Simulation summary

crystal	space group	system	theory	calculated band-gap energy [eV]	observed
GeMgRb2Te4	C2	-	DD-r²SCANH with spin-orbit coupling	2.35	-
NaCl-type BaO	-	+1.5% shear strain between [001] and [110]	sX-LDA	2.82	unstrained BaO (rocksalt, Fm-3m): band gap 4.0 eV
Ca2LaO6Ru	P-1	-	M05-2X	5.86	-
Mg3CdO4	Pmn21	-	HSE06	3.75	-
Cd2ZnS3	I4/mmm	-	vdW-DF-C09	0.00	-
La2W4SiGe3C2	I4mm	-	MS1	0.00	-
alpha-P2Zn	-	-	HSE06	2.15	band gap 2.1 eV (single crystal, indirect gap)
Ba2MgP2	Cmc21	-	HSE06	1.60	-
Cr2O4Si	Fddd	-	HSE06	3.94	-
P6Se18Zn4	C2/m	-	HSE06	1.74	-
LiO5PTi	Pnma	-	HSE06	5.08	-
CoSbSe	Pmn21	-	HSE06	0.24	-
wurtz-stannite AgCd2GaS4	-	on the r2SCAN structure	HSE06	2.22	optical gap 2.15 eV (orthorhombic, 300 K)
Ag2Au2Ba2GeSn3	C2	-	HISS+SOC	0.00	-
Li2PbSe2	P-3m1	-	PBEsol	1.42	-
Cr3Se8	R-3	-	HSE06	0.23	-